Simulation summary

formula	space group	system	theory	remark	result	experiment
monoclinic CuNb₁₃O₃₃	C2/m	Nb on the Cu site (Nb_Cu)	r2SCAN with HSE06 band edges	further charges may be stable; By its imaginary polar vibration the perfect crystal would distort at 0 K, and these numbers are for the undistorted form	E_ZPL (electron capture, initial charge +4) 1.02 eV; E_rel (e⁻ capture at q = +4) 0.75 eV; avg. phonon energy (e⁻ capture at q = +4) 61 meV; lower bound on the Huang–Rhys factor S for electron capture in charge state +4 12.2; classical barrier for electron capture by multiphonon emission at a center of charge +4 0.02 eV	-
CaMnSiO4	Pnma	-	r2SCAN+U and HSE06	-	strongest infrared line wavenumber 867 cm-1; band strength A of the most intense IR absorption 716 km/mol; sum of infrared (IR) band intensities 4286 km/mol; maximum polar-mode LO frequency ωLO 1027 cm-1	-
trigonal Sr₃Mg₂Cu₂P₄	P3̄m1	(101̄1) face, top layer Cu, then P, Sr, Mg and P	DFT-r2SCAN	-	scalar surface stress ½ Tr f (positive if tensile) 0.5 N/m	-
tetragonal MgRuZn₂	P4/mmm	-	DFT-r2SCAN	-	ε″ (interband, 0.5 eV) 45; ε″ (interband, 0.75 eV) 27; ε″ (interband, 1 eV) 17; ε″ (interband, 1.25 eV) 13; ε″ (interband, 1.5 eV) 11; ε″ (interband, 2 eV) 10	-
monoclinic Sc₆AsN₂S₃	C2/m	-	DFT-r2SCAN	-	optical absorption per unit volume of a small spherical particle in water between 400 and 700 nm 15 μm²/μm³; optical absorption per unit volume of a small spherical particle in water between 700 and 1350 nm 15 μm²/μm³	-
IrS2	Pnma	-	B3LYP	-	calculated band gap Eg 1.63 eV	optical gap 0.9 eV (orthorhombic, polycrystal, p-type)
Zr4PtAu	P4/mcc	-	DFT-r2SCAN	-	CIE 1976 lightness 81; a* 0.00; b* value 5; chroma C* 5	-
orthorhombic silicon dioxide (SiO₂)	C222₁	-	DFT-r2SCAN	-	K/G 0.74; speed of sound (longitudinal) 5.07 km s⁻¹; transverse sound velocity 3.53 km s⁻¹; average sound velocity 3.83 km s⁻¹; θD 464 K; κL,min 1.1 W/(m·K)	SiO2 (C2/c): mean speed of sound 5.042 km/s (measured elastic constants); SiO2 (amorphous): Debye temperature 492 K (low-temperature limit); SiO2 (amorphous, fused quartz): longitudinal speed of sound 5.96 km/s, transverse speed of sound 3.72 km/s (ultrasonic)
Pt(111)/brookite-structured TiO₂(110) stack	-	-	r2SCAN+rVV10	-	interface distance d_int 2.09 angstrom	-
tetragonal SrRh₂Ge₂	I4/mmm	-	r2SCAN+SOC	The undoped crystal's own electrons and holes change the coefficient by 10 μV/K or more up to 10²¹ per cm³ at 300 K, up to 10²¹ at 600 K and up to 10²¹ at 900 K, and the second set's often at heavier doping and lower temperature too. Those values, of which some even have their sign reversed, hang on the overlap, and on giving electrons and holes the same relaxation time	ratio of a-axis electrical conductivity to relaxation time at 300 K without doping 260 ×10¹⁸ per Ω m s; ratio of a-axis electrical conductivity to relaxation time at 600 K without doping 260 ×10¹⁸ per Ω m s; ratio of a-axis electrical conductivity to relaxation time at 900 K without doping 250 ×10¹⁸ per Ω m s; ratio of c-axis electrical conductivity to relaxation time at 300 K without doping 490 ×10¹⁸ per Ω m s; ratio of c-axis electrical conductivity to relaxation time at 600 K without doping 490 ×10¹⁸ per Ω m s; ratio of c-axis electrical conductivity to relaxation time at 900 K without doping 490 ×10¹⁸ per Ω m s	-
orthorhombic Sr₂Au₃Sn	Pmm2	-	DFT-r2SCAN	-	V/N 26.3 Å^3/atom	-
orthorhombic NbPtTe₅	Cmcm	-	DFT-HSE06	-	calculated band gap including spin-orbit coupling 0.00 eV	-